Computed values

We ran DFT-r2SCAN on the tungsten nickel silicide WNiSi in Pnma and found that its E_above_hull is 67 meV atom⁻¹, its E_coh is 6.12 eV/atom, its density of states at the Fermi level is 0.31 per eV per atom, its bare electronic specific heat coefficient γ is 2.16 mJ/(mol K²), its D_calc is 11.95 g/cm³ and its formation energy with SOC is -0.343 eV/atom.
We ran DFT-r2SCAN on ordered W0.5Mo0.5 in P2_1/m and found that its E_above_hull is 8 meV atom⁻¹, its E_coh is 6.80 eV/atom, its density of states at the Fermi level is 0.46 per eV per atom, its bare electronic specific heat coefficient γ is 1.10 mJ/(mol K²), its D_calc is 14.72 g/cm³ and its formation energy with SOC is 0.008 eV/atom.
When intermetallic TaCo2Ga in Fm-3m (under biaxial strain of -3.6% in the (001) plane, other dimensions fixed) is calculated with PBEsol+DMFT, the Sommerfeld constant is 20.644 mJ/(mol K²).
When Ta14NbMo in Cmmm is calculated with DFT-r2SCAN, the E_above_hull is 15 meV atom⁻¹, the E_coh is 7.74 eV/atom, the density of states at the Fermi level is 1.13 per eV per atom, the bare electronic specific heat coefficient γ is 42.6 mJ/(mol K²), the D_calc is 15.81 g/cm³ and the formation energy with SOC is -0.025 eV/atom.
We ran DFT-r2SCAN on Ta2Nb4C3P3 in C2/c and found that its E_above_hull is 31 meV atom⁻¹, its E_coh is 7.10 eV/atom, its density of states at the Fermi level is 0.32 per eV per atom, its bare electronic specific heat coefficient γ is 9.0 mJ/(mol K²), its D_calc is 8.77 g/cm³ and its formation energy with SOC is -0.873 eV/atom.
We ran DFT-r2SCAN on silver subfluoride (Ag2F) and found that its E_above_hull is 0.0 meV atom⁻¹, its E_coh is 3.05 eV/atom, its density of states at the Fermi level is 0.11 per eV per atom, its bare electronic specific heat coefficient γ is 0.78 mJ/(mol K²) and its D_calc is 8.77 g/cm³. As measured, Ag2F (P-3m1) has a Sommerfeld coefficient of 0.621 mJ/(mol K²) and a density of 8.57 g/cm³.
We ran r2SCAN+rVV10 on the mercury rhenium fluoride HgReF6 in P-1 and found that its E_above_hull is 81 meV atom⁻¹, its E_coh is 3.78 eV/atom, its density of states at the Fermi level is 0.11 per eV per atom, its bare electronic specific heat coefficient γ is 2.00 mJ/(mol K²), its D_calc is 6.81 g/cm³ and its formation energy with SOC is -2.009 eV/atom.
We ran PBEsol+DMFT on intermetallic Rh2Sn3Pb in Fmm2 and found that its Sommerfeld constant is 6.504 mJ/(mol K²).
When intermetallic Sc4RhAu2Zn in R-3m is calculated with DFT-r2SCAN, the E_above_hull is 30 meV atom⁻¹, the E_coh is 4.51 eV/atom, the density of states at the Fermi level is 0.61 per eV per atom, the bare electronic specific heat coefficient γ is 11.60 mJ/(mol K²), the D_calc is 8.33 g/cm³ and the formation energy with SOC is -0.799 eV/atom.
We ran r2SCAN+rVV10 on the cesium gallium hydride CsGaH in C2/m and found that its E_above_hull is 56 meV atom⁻¹, its E_coh is 2.30 eV/atom, its density of states at the Fermi level is 0.06 per eV per atom, its bare electronic specific heat coefficient γ is 0.39 mJ/(mol K²) and its D_calc is 4.17 g/cm³.
When Ta2MnFeIr2Al2 in P-4m2 is calculated with PBEsol+DMFT, the Sommerfeld constant is 34.288 mJ/(mol K²).
When CsTi2Cl7 in P2/c is calculated with r2SCAN+U+rVV10, the C_V,m at 50 K is 81 J/(mol K), the C_V,m at 100 K is 154 J/(mol K), the C_V,m at 200 K is 213 J/(mol K), the C_V,m at 298 K is 231 J/(mol K), the C_V,m at 600 K is 245 J/(mol K) and the C_V,m at 1000 K is 248 J/(mol K).
When intermetallic MnAl10 in Fd-3m is calculated with DFT-r2SCAN, the E_above_hull is 59 meV atom⁻¹, the E_coh is 3.58 eV/atom, the density of states at the Fermi level is 0.32 per eV per atom, the bare electronic specific heat coefficient γ is 8.2 mJ/(mol K²) and the D_calc is 2.97 g/cm³.
When intermetallic BaNiSn in Pnma is calculated with DFT-r2SCAN, the E_above_hull is 79 meV atom⁻¹, the E_coh is 3.80 eV/atom, the density of states at the Fermi level is 0.66 per eV per atom, the bare electronic specific heat coefficient γ is 4.68 mJ/(mol K²), the D_calc is 6.14 g/cm³ and the formation energy with SOC is -0.488 eV/atom.
When Co5CuGe3 in P63/mcm is calculated with DFT-r2SCAN, the E_above_hull is 88 meV atom⁻¹, the E_coh is 4.33 eV/atom, the density of states at the Fermi level is 0.34 per eV per atom, the bare electronic specific heat coefficient γ is 7.20 mJ/(mol K²) and the D_calc is 9.19 g/cm³.
When Y2CSe in R3m is calculated with DFT-r2SCAN, the vibrational entropy at 50 K is 7.6 J/(mol K), the vibrational entropy at 100 K is 33.2 J/(mol K), the vibrational entropy at 200 K is 80.4 J/(mol K), the vibrational entropy at 298 K is 114.4 J/(mol K), the vibrational entropy at 600 K is 180.0 J/(mol K) and the vibrational entropy at 1000 K is 230.0 J/(mol K).